Computed values

Within r²SCAN shifted to the HSE06 gap, BaY$_{2}$TiN$_{4}$ [Cmcm] is found to have a long-wavelength refractive index of 2.58, an electronic contribution to the dielectric constant of 6.64, an index of refraction at 589 nm of 2.80, a Δn(λ → ∞) of 0.083, a double refraction for 589 nm light of 0.093 and a threshold energy for direct absorption of 1 per micrometer of 2.58 eV. Rb$_{3}$Pm$_{3}$PaS$_{8}$ [R$\bar{3}$m] was studied in r²SCAN+rVV10 shifted to the HSE06 gap, where its long-wavelength refractive index equals 2.09, its electronic contribution to the dielectric constant equals 4.37, its index of refraction at 589 nm equals 2.12, its Δn(λ → ∞) equals 0.144, its double refraction for 589 nm light equals 0.153 and its threshold energy for direct absorption of 1 per micrometer equals 1.96 eV. Within r²SCAN+U shifted to the HSE06 gap, MnInF$_{3}$ [Ama2] is found to have a long-wavelength refractive index of 1.82, an electronic contribution to the dielectric constant of 3.32, an index of refraction at 589 nm of 1.92, a Δn(λ → ∞) of 0.110, a double refraction for 589 nm light of 0.165 and a ν$_{d}$ of 11. NaCu3Te2 [R-3m] was studied in r²SCAN shifted to the HSE06 gap, where its long-wavelength refractive index equals 3.14, its electronic contribution to the dielectric constant equals 9.88, its index of refraction at 589 nm equals 3.62, its Δn(λ → ∞) equals 0.116, its double refraction for 589 nm light equals 0.007 and its threshold energy for direct absorption of 1 per micrometer equals 1.10 eV. Within r²SCAN shifted to the HSE06 gap, Mg2MnN2 [C2/m] is found to have a long-wavelength refractive index of 3.28, an electronic contribution to the dielectric constant of 10.7, a Δn(λ → ∞) of 0.632, a double refraction for 589 nm light of 1.528 and a threshold energy for direct absorption of 1 per micrometer of 1.22 eV. Within r²SCAN shifted to the HSE06 gap, A-type Y$_{2}$O$_{3}$ [P$\bar{3}$m1] is found to have a long-wavelength refractive index of 1.98, an electronic contribution to the dielectric constant of 3.91, an index of refraction at 589 nm of 2.01, a Δn(λ → ∞) of 0.046, a double refraction for 589 nm light of 0.047 and a ν$_{d}$ of 43. As measured, Y2O3 (Ia-3) has a refractive index of 1.89 (polycrystal, at 1060 nm) and an electronic permittivity of 3.7 (from n squared). K$_{3}$Pu$_{3}$TeS$_{8}$ [R$\bar{3}$m] was studied in r²SCAN+rVV10 shifted to the HSE06 gap, where its long-wavelength refractive index equals 2.41, its electronic contribution to the dielectric constant equals 5.83, its index of refraction at 589 nm equals 2.79, its Δn(λ → ∞) equals 0.380, its double refraction for 589 nm light equals 0.757 and its threshold energy for direct absorption of 1 per micrometer equals 2.17 eV. Within r²SCAN shifted to the HSE06 gap, Ba$_{2}$SrTeO$_{6}$ [Fm$\bar{3}$m] is found to have a long-wavelength refractive index of 1.87, an electronic contribution to the dielectric constant of 3.49, an index of refraction at 589 nm of 1.90, a ν$_{d}$ of 47, a threshold energy for direct absorption of 1 per micrometer of 6.09 eV and a calculated blueshift of the absorption onset from the bandgap of 0.78 eV.